formula	volume of the conventional unit cell (experimental)
Cr2GaN (P63/mmc, 8 atoms per cell)	90.59 Å³, or 11.32 Å³ per atom
LiScO2 (I41/amd, Z = 4, powder)	163 Å³, or 10.19 Å³ per atom
Li2O (fluorite, Fm-3m, 12 atoms per cell)	97.97 Å³, or 8.16 Å³ per atom
K(BH)3 (Fm-3m, 56 atoms per cell, crystal structure determination)	690.6 Å³, or 12.33 Å³ per atom
Nd2Zr2O7 (pyrochlore, Fd-3m, Z = 8)	1218 Å³, or 13.84 Å³ per atom
Rb2NaVF6 (elpasolite, Fm-3m, Z = 4, powder diffraction)	607.2 Å³, or 15.18 Å³ per atom
CePdSb (hexagonal, ordered puckered Pd/Sb layers, P63mc, Z = 2, single crystal, 300 K, single-crystal neutron diffraction)	145.9 Å³, or 24.32 Å³ per atom
H2CCl (Pnma, Z = 8, 160 K, diffraction)	435.7 Å³, or 13.62 Å³ per atom